First-principles data

Tl2Ag2HgZn3As4Se12 [P1]; DFT (r2SCAN); incompressibility: 30 GPa
Ba7AgBi2O2 [I4/mmm]; r²SCAN+rVV10; incompressibility: 35 GPa
MnCoRuSb [F-43m]; DFT (r2SCAN); incompressibility: 187 GPa
sylvanite AgAuTe4; SCAN; incompressibility: 30 GPa [experiment: bulk modulus = 41.1 GPa (low-pressure monoclinic P2/c, single crystal, 300 K, high-pressure XRD)]
TiMo3 [Immm]; DFT (r2SCAN); incompressibility: 226 GPa
HfVGa [I4/mmm]; DFT (r2SCAN); incompressibility: 131 GPa
Mg3PBrI2 [Pm]; DFT (PBEsol); incompressibility: 18 GPa
Ba2AlNbO6 [Fm-3m]; Hartree-Fock; incompressibility: 184 GPa
TiCoGe [P-62m]; DFT (r2SCAN); incompressibility: 168 GPa
HfWB3 [Cmcm]; DFT (r2SCAN); incompressibility: 298 GPa
TaNb2SiC4 [P3m1]; PET-OMat-S (machine-learned potential); incompressibility: 190 GPa
Pr4Pt3Te [P6_3/mmc]; r²SCAN+rVV10; incompressibility: 79 GPa
BaSr3Au [Pm-3m]; DFT (r2SCAN); incompressibility: 19 GPa
BaCaMgSbP [Cmc2_1]; r²SCAN+rVV10; incompressibility: 42 GPa
Mg2MnRh5B2 [P4/mbm]; DFT (r2SCAN); incompressibility: 181 GPa
V6O7F5 [P1]; r²SCAN+U; incompressibility: 171 GPa
Ca3Al4Si6 [P-3m1]; DFT (r2SCAN); incompressibility: 65 GPa
LaHfPd6 [P4/mmm]; DFT (r2SCAN); incompressibility: 147 GPa
Ca2Nb2O7 [Fd-3m]; r²SCAN+rVV10; incompressibility: 157 GPa
AgCu2AsTe4 [I-42m]; DFT (r2SCAN); incompressibility: 52 GPa
Ba2BiNbO6 [C2/m]; DFT (r2SCAN); incompressibility: 134 GPa
Cd2Zn3S4Se [I-4m2]; hybrid DFT (HSE06); incompressibility: 66 GPa
ScHfTaO6 [P42nm]; MACE-MPA-0 (machine-learned potential); incompressibility: 201 GPa
Hg4CdS5 [P3m1]; r²SCAN+rVV10; incompressibility: 62 GPa
Sc4RuAu2Ga [R-3m]; hybrid DFT (HSE06); incompressibility: 113 GPa
RbAsF6 [R-3]; DFT (r2SCAN); incompressibility: 18 GPa
NiRhCu2 [P4mm]; DFT (r2SCAN); incompressibility: 194 GPa
BaZnSi [P-6m2]; DFT (PBEsol); incompressibility: 49 GPa
Ni2CuB [C2/m]; DFT (r2SCAN); incompressibility: 209 GPa
CsTi3GaBi4 [P6/mmm]; r²SCAN+rVV10; incompressibility: 31 GPa
KMnHP3O10 [P-1]; r²SCAN+U; incompressibility: 23 GPa
Cs4CrSe3S [Cm]; PET-OMat-S (machine-learned potential); incompressibility: 12 GPa